Simulation summary

monoclinic SrIr3P2 in C2/m by r2SCAN → energy above hull 138 meV/atom, cohesive energy 5.72 eV/atom, states at Fermi level 0.35 per eV per atom, unenhanced Sommerfeld coefficient 4.98 mJ/(mol K²), density 12.34 g/cm³, formation energy with spin-orbit coupling -0.702 eV/atom
orthorhombic TlTaWO6 in Ima2 by r2SCAN → isochoric heat capacity (50 K) 46.8 J/(mol K), isochoric heat capacity (100 K) 86.4 J/(mol K), isochoric heat capacity (200 K) 142.2 J/(mol K), isochoric heat capacity (298 K) 172.8 J/(mol K), isochoric heat capacity (600 K) 207.0 J/(mol K), isochoric heat capacity (1000 K) 217.8 J/(mol K)
tetragonal BaSrCo4P8 in P4/mmm by PBEsol+DMFT → electronic heat capacity coefficient γ 25.62 mJ/(mol K²)
monoclinic Ca2Ga3Ge in Cm by r2SCAN → energy above hull 76 meV/atom, cohesive energy 3.29 eV/atom, states at Fermi level 0.34 per eV per atom, unenhanced Sommerfeld coefficient 4.86 mJ/(mol K²), density 4.73 g/cm³
rhombohedral NiAgZn2 in R-3m by r2SCAN → energy above hull 122 meV/atom, cohesive energy 2.66 eV/atom, states at Fermi level 0.41 per eV per atom, unenhanced Sommerfeld coefficient 3.84 mJ/(mol K²), density 8.93 g/cm³
Cr3Si-type Mo3Sn by PBEsol → lowest optical phonon at the zone centre (negative if imaginary) 104.8 cm⁻¹, mean linear thermal expansion coefficient at 300 K 6.465 10⁻⁶/K, mean Grüneisen parameter at 300 K 1.883, heat capacity at constant pressure at 300 K 95.88 J/(mol K), entropy at 298.15 K 121.88 J/(mol K)
orthorhombic Sc3CoIr2 in Cmmm by r2SCAN → energy above hull 14 meV/atom, cohesive energy 6.05 eV/atom, states at Fermi level 0.22 per eV per atom, unenhanced Sommerfeld coefficient 3.06 mJ/(mol K²), density 9.85 g/cm³, formation energy with spin-orbit coupling -0.858 eV/atom
orthorhombic ScHf3Co4 in Pmmm by r2SCAN → energy above hull 0.0 meV/atom, cohesive energy 5.66 eV/atom, states at Fermi level 0.40 per eV per atom, unenhanced Sommerfeld coefficient 7.52 mJ/(mol K²), density 10.71 g/cm³, formation energy with spin-orbit coupling -0.414 eV/atom
tetragonal Cu4Ag in P4/nmm by r2SCAN → energy above hull 52 meV/atom, cohesive energy 3.64 eV/atom, states at Fermi level 0.28 per eV per atom, unenhanced Sommerfeld coefficient 3.35 mJ/(mol K²), density 9.51 g/cm³
MnP-type nickel monosilicide (NiSi) in Pnma, ε_[010] = +0.75%, uniaxial by PBEsol+DMFT → electronic heat capacity coefficient γ 1.138 mJ/(mol K²); vs measured: unstrained NiSi (Pnma): Sommerfeld coefficient 1.73 mJ/(mol K²)
tetragonal ZrPd9Cu2 in P4/mmm by r2SCAN → energy above hull 39 meV/atom, cohesive energy 4.52 eV/atom, states at Fermi level 0.82 per eV per atom, unenhanced Sommerfeld coefficient 23.2 mJ/(mol K²), density 10.98 g/cm³
rhombohedral LiBeTiF7 in R3 by a learned potential, quasi-harmonic to first order, at constant pressure, without any electrons' part, on a structure that the potential relaxed and DFT didn't → heat capacity at constant pressure at 300 K by a learned potential 190 J/(mol K)